DFT results

GdNaBr4 (P2/c, no. 13) by an estimate of Ce³⁺'s light (PBEsol ΔSCF and a learned potential's force constants, scaled to measurement) -> estimated Eem (Ce³⁺, 5d→4f) 3.48 eV
YNaRb2H6 (Fm-3m, no. 225) by an estimate of Ce³⁺'s light (r2SCAN+U ΔSCF and a learned potential's force constants, scaled to measurement) -> estimated Eem (Ce³⁺, 5d→4f) 1.91 eV
Sr2LaAlO5 (Ima2), site: Sr2 by an estimate of Ce³⁺'s light (PBEsol ΔSCF and a learned potential's force constants, scaled to measurement) -> estimated Eem (Ce³⁺, 5d→4f) 2.27 eV
LaSCl (P4/nmm, no. 129) by an estimate of Ce³⁺'s light (PBEsol ΔSCF and a learned potential's force constants, scaled to measurement) -> estimated Eem (Ce³⁺, 5d→4f) 3.20 eV
CaCs2H4 (I4/mmm, no. 139) by an estimate of Ce³⁺'s light (PBEsol ΔSCF and a learned potential's force constants, scaled to measurement) -> estimated Eem (Ce³⁺, 5d→4f) 2.10 eV